DFT results

PET-OMAD-S (machine-learned potential) predicts that Ca₃Ag (space group #221) has a volume per atom of 30.8 Å³ per atom.
LDA predicts that AlBN₂ (space group #160) (+1.5% isotropic strain within the (0001) plane) has a volume per atom of 8.2 Å³ per atom.
PBEsol gives antifluorite dimagnesium silicide (uniaxial [111] strain of +1.2%) a volume per atom of 21.2 Å³ per atom. Measurements on unstrained Mg2Si (Fm-3m) find a volume of 21.22 Å³/atom (diffraction).
PBEsol predicts that Pt₃TlP (space group #99) has a volume per atom of 17.6 Å³ per atom.
PBEsol predicts that elpasolite caesium sodium bismuth chloride has a volume per atom of 31.5 Å³ per atom. Experiment gives it a volume of 31.87 Å³/atom (298 K, diffraction).
PBEsol predicts that AuIn2 (space group Fm-3m) has a volume per atom of 23.4 Å³ per atom. When it is measured, the volume is 22.91 Å³/atom (diffraction).
r2SCAN predicts that CaAcF5 (space group I41md) has a volume per atom of 13.8 Å³ per atom.
r2SCAN gives wolframite-type manganese(II) molybdate a volume per atom of 11.2 Å³ per atom. In experiments on MnMoO4 (C2/m), the volume is 14.23 Å³/atom (diffraction).
PBEsol gives MgAgAs-type LuNiSb a volume per atom of 19.7 Å³ per atom. In the lab, LuNiSb (F-43m) shows a volume of 20.04 Å³/atom (diffraction).
PET-OMAD-S (machine-learned potential) predicts that YAuPb (space group #216) has a volume per atom of 25.5 Å³ per atom. Experiment gives it a volume of 25.39 Å³/atom (diffraction).
PBE predicts that B₃N₂P (space group #119) has a volume per atom of 7.7 Å³ per atom.
r2SCAN predicts that Ba₂BiO₄ (space group #12) (nonmagnetic calculation) has a volume per atom of 18.4 Å³ per atom.
r²SCAN+rVV10 predicts that Li2CdCl4 (space group Pbam) has a volume per atom of 20.2 Å³ per atom.
PET-OMAD-S (machine-learned potential) predicts that Hf₂Ge (space group #140) has a volume per atom of 18.8 Å³ per atom.
r²SCAN+rVV10 predicts that GaSeBr (space group #62) has a volume per atom of 27.3 Å³ per atom.
r2SCAN predicts that Cs₄Cu₄S₅ (space group #65) has a volume per atom of 26.9 Å³ per atom.
PBEsol gives NaNCO (space group #160) (-2% isotropic strain within the (112̄0) plane) a volume per atom of 14.0 Å³ per atom. When unstrained NaNCO (R3m) is measured, the volume is 13.93 Å³/atom (diffraction).
PBEsol gives PtCu₂Al (space group #225) a volume per atom of 13.0 Å³ per atom.
PBEsol gives GaBNP (space group #156) (+3% isotropic strain within the (0001) plane) a volume per atom of 12.3 Å³ per atom.
LDA predicts that InGaBP₃ (space group #44) has a volume per atom of 18.1 Å³ per atom.
r²SCAN+rVV10 predicts that Cu₂TaNbSe₄ (space group #156) has a volume per atom of 18.5 Å³ per atom.
PBEsol gives In₂AlN₃ (space group #119) a volume per atom of 13.6 Å³ per atom.
MS2 gives fcc technetium a volume per atom of 14.2 Å³ per atom. Experiment gives Tc (P63/mmc) a volume of 14.30 Å³/atom (diffraction).
MACE-MPA-0 (machine-learned potential) gives L12 HfRh₃ (-2.4% isotropic strain within the (001) plane) a volume per atom of 15.1 Å³ per atom. In the lab, unstrained HfRh3 (Pm-3m) shows a volume of 14.96 Å³/atom (diffraction).